Calculated properties

Q: What does HSEsol give for TiGa<sub>7</sub> (Fm-3m) (ε<sub>biax</sub> = -1% in the (001) plane)?
A: The volume is 16.1 Å³ per atom.

Q: What does r2SCAN meta-GGA give for Cr<sub>7</sub>Ge (P2<sub>1</sub>/m)?
A: The volume is 13.4 Å³ per atom.

Task: estimate the r2SCAN meta-GGA result for antiperovskite Mn<sub>3</sub>HgN (Pm-3m) (remark: not the ground state).
Answer: volume 13.4 Å³ per atom

Q: What does r²SCAN+U give for BaLaCoTaO<sub>6</sub> (Cm)?
A: The volume is 13.3 Å³ per atom.

Q: What does r²SCANh give for ScZrRuIn (P4mm)?
A: The volume is 19.4 Å³ per atom.

Task: estimate the BEEF-vdW result for Na<sub>2</sub>HgS<sub>2</sub> (I4/mmm).
Answer: volume 26.9 Å³ per atom

Task: estimate the r²SCAN+D3(BJ)-ATM result for LiTaO<sub>3</sub> (C2/m).
Answer: volume 11.8 Å³ per atom
Experiment gives LiTaO3 (R3c) a volume of 10.56 Å³/atom (diffraction).

Q: What does rev-vdW-DF2 give for TaNbS<sub>4</sub> (Pm)?
A: The volume is 19.3 Å³ per atom.

Task: estimate the r²SCAN+rVV10 result for Au<sub>2</sub>S (Cmce) (spin-paired calculation).
Answer: volume 23.2 Å³ per atom
Experiment gives Au2S (Pn-3m) a volume of 21.09 Å³/atom (diffraction).

Q: What does r2SCAN meta-GGA give for RbTlAgF3 (P21/m)?
A: The volume is 18.2 Å³ per atom.

Q: What does r2SCAN meta-GGA give for In<sub>4</sub>P<sub>6</sub>N<sub>12</sub>S (Cm)?
A: The volume is 13.5 Å³ per atom.

Q: What does B3LYP give for α-Co<sub>2</sub>Si?
A: The volume is 11.2 Å³ per atom.
Experiment gives it a volume of 10.89 Å³/atom (diffraction).

Task: estimate the r²SCAN+rVV10 result for CN3SO2F3 (P21/c).
Answer: volume 13.5 Å³ per atom
Measurements on it find a volume of 14.50 Å³/atom (150 K, diffraction).

Task: estimate the DFT (PBEsol) result for ilmenite-type MnNiO<sub>3</sub> (ε<sub>biax</sub> = -3% in the (0001) plane).
Answer: volume 8.7 Å³ per atom

Task: estimate the r²SCAN+U result for Na<sub>3</sub>Mg<sub>2</sub>MoO<sub>6</sub> (C2/m).
Answer: volume 10.8 Å³ per atom

Task: estimate the r2SCAN meta-GGA result for Mn<sub>3</sub>FeS<sub>4</sub> (P-43m).
Answer: volume 22.1 Å³ per atom

Q: What does SOGGA give for BaSrCo4P8 (P4/mmm) (at 6 GPa)?
A: The volume is 15.6 Å³ per atom.

Task: estimate the PET-MAD-S 1.6 (machine-learned potential) result for Nb3MoRu2 (Cmmm) (-1.5% biaxial strain in the (001) plane).
Answer: volume 15.9 Å³ per atom

Q: What does r2SCAN meta-GGA give for Zn4SSe3 (P-43m)?
A: The volume is 21.9 Å³ per atom.

Task: estimate the PET-OMat-S (machine-learned potential) result for Co<sub>2</sub>ScO<sub>6</sub> (P-31m).
Answer: volume 10.1 Å³ per atom

Q: What does r2SCAN meta-GGA give for Y<sub>2</sub>Sc<sub>6</sub>O (I4/mmm)?
A: The volume is 23.8 Å³ per atom.

Task: estimate the PET-OMAD-S (machine-learned potential) result for AgSn<sub>2</sub>InTe<sub>4</sub> (Cmmm).
Answer: volume 28.3 Å³ per atom

Q: What does r2SCAN meta-GGA give for BaTe<sub>2</sub>O<sub>7</sub> (C2/c)?
A: The volume is 13.2 Å³ per atom.

Task: estimate the HSE06 hybrid DFT result for Mg<sub>2</sub>SnSiAs<sub>4</sub> (I-4) (ε<sub>biax</sub> = +2% in the (100) plane).
Answer: volume 25.8 Å³ per atom